First-principles data

r2SCAN run on TiCo3H (Pm-3m) finished: formation energy = -0.15 eV atom⁻¹
r2SCAN run on Y2MgZn4 (C2/m), (100) surface, a half-occupied layer of Mg termination above Zn finished: direction-averaged surface stress (tensile positive) = 1.2 N/m
r2SCAN run on WNi4Al3 (I4/mmm), -2% uniaxial strain along [001] finished: a-axis lattice constant = 4.216 Å, c-axis length = 11.04 Å, crystallographic density Dx = 8.458 g/cm^3, average nearest-neighbor distance = 2.507 Å, smallest first-neighbour distance of aluminum = 2.495 Å, longest Al bond length in the first coordination shell = 2.981 Å
a dielectric-dependent hybrid with spin–orbit coupling run on junction between BiScO3 and LaAlxSc1−xO3 (x = 0.25), (001) orientation, at the in-plane lattice constant of K0.5Na0.5TaO3 (remark: this method failed a lab check: barrier for electrons) finished: conduction band offset of LaAl0.25Sc0.75O3 with respect to BiScO3 = 1.772 eV
PET-OMat-S (machine-learned potential) run on UHg2 (P6/mmm) finished: volume = 23.4 Å³/atom; vs experiment: volume = 23.00 Å³/atom (diffraction)
r2SCAN run on Ni7Ir2Cu2 (P-1) finished: electric field gradient Vzz at Cu = -0.52 ×10²¹ V/m², asymmetry parameter η of the Cu EFG tensor = 0.73, Cu quadrupolar coupling constant CQ (absolute value) = 2.77 MHz, max. NQR freq. (Cu) = 1.50 MHz
GFN1-xTB (tight binding) run on Pb5CdSe3Te3 (P3m1) finished: Voigt–Reuss–Hill shear modulus = 24.72 GPa, VRH-averaged elastic modulus E = 66.78 GPa, single-crystal elastic constant C11 = 106.9 GPa, single-crystal elastic constant C12 = 52.05 GPa, single-crystal elastic constant C13 = 64.31 GPa, single-crystal elastic constant C33 = 94.52 GPa
r²SCAN+rVV10 run on C12H18N2O4 (P-1) finished: computed lowest direct bandgap = 2.75 eV